Compound, Symmetry, Case, experimental value, Functional, Remark, Mean atomic volume [Å³/atom]
C14H28N2O6, "P-1, triclinic", -, -, r2SCAN+rVV10, -, 7.8
Rb2CO3, "P21/c, monoclinic", -, volume 17.97 Å³/atom (diffraction), BEEF-vdW, -, 19.4
K2MgHg2S4, Ibam, -, -, r2SCAN+rVV10, -, 25.4
ZrTi2Cu, "P4/mmm, tetragonal", -, -, vdW-DF-C09, -, 16.6
Cs18Ti4O17, "P-1, triclinic", -, -, MS2, -, 25.8
Al4C2.25Si0.75, "R-3m, rhombohedral", random substitutional alloy, -, DFT-r2SCAN, "The cell didn't keep the structure that is given, since its atoms moved up to 1.3 Å from their sites, so its values are those of a distorted form", 13.5
C6H12Cl2HgN4O3, "P-1, triclinic", -, "volume 10.76 Å³/atom (294 K, diffraction)", r2SCAN+rVV10, -, 10.3
dimorphite (As4S3), "Pnma, orthorhombic", -, volume 26.08 Å³/atom (diffraction), optB88-vdW, -, 26.8
CaZn3O4, "Cm, monoclinic", -, -, DFT-r2SCAN, -, 13.1
Sc3Cu4Ga2, "P-3m1, trigonal", -, -, DFT-r2SCAN, -, 15.3
Ba2LaAg2, "P4/mmm, tetragonal", -, -, DFT-r2SCAN, -, 39.4
CoNi2Ge, P4/mmm, -, -, r2SCAN+rVV10, doubtful, 11.2
NiMnS3, "R-3, rhombohedral", -, -, DFT-r2SCAN, -, 15.8
A15 Nb3Au, -, -, volume 17.56 Å³/atom (diffraction), HSE06+D3, -, 16.8
PuTiO3Cl, C2/m, -, -, r2SCAN+U, -, 15.9
SrCu4Si2, Cmmm, -, -, DFT-r2SCAN, -, 15.7
TaNb12In3, "Pmmm, orthorhombic", -, -, DFT-r2SCAN, -, 18.6
MgTiNb2O8, "P2, monoclinic", without spin polarization, -, DFT-r2SCAN, -, 11.0
LaMg2Sn2, "P4/mmm, tetragonal", -, -, DFT-r2SCAN, -, 26.8
Be3Ge2SiAs6, "I-42d, tetragonal", -, -, r2SCAN+rVV10, -, 19.3
Ni6PtO8, "Fm-3m, cubic", -, -, r2SCAN+U, -, 9.9
PdAl2, R3, no spin, -, DFT-r2SCAN, -, 16.2
As2S3, Pnma, -, As2S3 (P21/c): volume 23.38 Å³/atom (diffraction), rev-vdW-DF2, -, 21.4
PdAgO2, "Pmmm, orthorhombic", under biaxial strain of -2% in the (001) plane, -, BEEF-vdW, -, 14.2